DFT results

With GGA-PBEsol, we obtain for SiGe [Pmma] a Debye temperature from elastic wave velocities of 448.9 K. With GGA-PBEsol, we obtain for YPtP2 [I-4m2] a Debye temperature from elastic wave velocities of 367.4 K. With PET-MAD-S 1.6 (machine-learned potential), we obtain for Zn3STe2 [Cc] a Debye temperature from elastic wave velocities of 255.1 K. With GGA-PBEsol, we obtain for CaSnTe2 [P4/mmm] a Debye temperature from elastic wave velocities of 219.9 K. With GGA-PBEsol, we obtain for NaLiSn2Cl6 [R3] a Debye temperature from elastic wave velocities of 143.3 K. Calculations on Ga2TeSSe [Cc] with PET-OMAD-S (machine-learned potential) yield a Debye temperature from elastic wave velocities of 199.0 K. With GGA-PBEsol, we obtain for BaInAlTe4 [P4/nbm] a Debye temperature from elastic wave velocities of 155.3 K. With GGA-PBEsol, we obtain for Ga2In2As2PSb [P2] a Debye temperature from elastic wave velocities of 269.9 K. With GGA-PBEsol, we obtain for Mg3ZnSe3Te [Pmm2] a Debye temperature from elastic wave velocities of 230.2 K. Calculations on Ga2AlNAs2 [P3m1] with GGA-PBEsol yield a Debye temperature from elastic wave velocities of 342.2 K. Calculations on CoZnGe [Amm2] with MACE-MPA-0 (machine-learned potential) yield a Debye temperature from elastic wave velocities of 384.6 K. With r²SCAN, we obtain for strontium hexafluorogermanate [R-3m] a Debye temperature from elastic wave velocities of 354.5 K. Calculations on HfTiMoZn [P4mm] with GGA-PBEsol yield a Debye temperature from elastic wave velocities of 286.1 K. With GGA-PBEsol, we obtain for BaVO3 [Cmmm] a Debye temperature from elastic wave velocities of 619.1 K. With r²SCAN, we obtain for CaPbTeO6 [P312] (keeping the SrPbTeO6 lattice) a Debye temperature from elastic wave velocities of 330.5 K. Calculations on RbNaAg2Te2 [P-3m1] with GGA-PBEsol yield a Debye temperature from elastic wave velocities of 175.6 K. Calculations on RbCsY2Se4 [P-6m2] with GGA-PBEsol yield a Debye temperature from elastic wave velocities of 231.5 K. Calculations on Al2SiSe [I-42d] with GGA-PBEsol yield a Debye temperature from elastic wave velocities of 383.8 K. With HSE, we obtain for LaPd2Ga [R-3m] a Debye temperature from elastic wave velocities of 230.8 K. With HSE, we obtain for D022 titanium trialuminide a Debye temperature from elastic wave velocities of 693.8 K. When it is measured, the Debye temperature is 681 K (single crystal, 295 K, from elastic constants, ultrasonic velocities). Calculations on La3CdO4 [Pm-3m] with r²SCAN yield a Debye temperature from elastic wave velocities of 309.2 K.